Computed values

Q: What does r²SCAN give for Co₂IrAl₃ (P4/mmm)?
A: The bulk modulus is 205 GPa.

Q: What does r²SCAN give for SrGa₂As₂O₇ (R32)?
A: The bulk modulus is 68 GPa.

Task: estimate the r2SCAN+rVV10 result for CaCdSe₂ (P3m1).
Answer: bulk modulus 47 GPa

Task: estimate the GGA-PBEsol result for Ga₅B₃Sb₈ (R3m).
Answer: bulk modulus 64 GPa

Task: estimate the r²SCAN result for LiBa₂Si₃ (Fddd).
Answer: bulk modulus 42 GPa

Q: What does MACE-MPA-0 (machine-learned potential) give for SrAl₂PtPb (I4mm)?
A: The bulk modulus is 52 GPa.

Q: What does r²SCAN give for PdGeF₆ (P3̄1c)?
A: The bulk modulus is 52 GPa.

Q: What does r²SCAN give for Zr₂RuGa₃ (P6₃/mmc)?
A: The bulk modulus is 151 GPa.

Task: estimate the r2SCAN, Reuss's bound at 300 K result for scheelite-type PbWO₄ (I4₁/a).
Answer: bulk modulus 70 GPa
In experiments on PbWO4 (I41/a), the bulk modulus is 64 GPa (single crystal, high-pressure single-crystal X-ray diffraction).

Task: estimate the r²SCAN result for Ca₅Au₂Ga (I4/mcm).
Answer: bulk modulus 38 GPa

Q: What does r²SCAN give for MgPd₂Zn (Immm)?
A: The bulk modulus is 130 GPa.

Q: What does r²SCAN give for NbFeCo (Imma)?
A: The bulk modulus is 182 GPa.

Task: estimate the r²SCAN result for ZrTiAs (I4/mmm).
Answer: bulk modulus 145 GPa

Task: estimate the r²SCAN result for C15 ScFe₂.
Answer: bulk modulus 113 GPa

Task: estimate the r2SCAN+rVV10 result for CsHoZnSe₃ (Cmcm).
Answer: bulk modulus 30 GPa

Task: estimate the r²SCAN result for SrPd₅Si₂ (Immm).
Answer: bulk modulus 115 GPa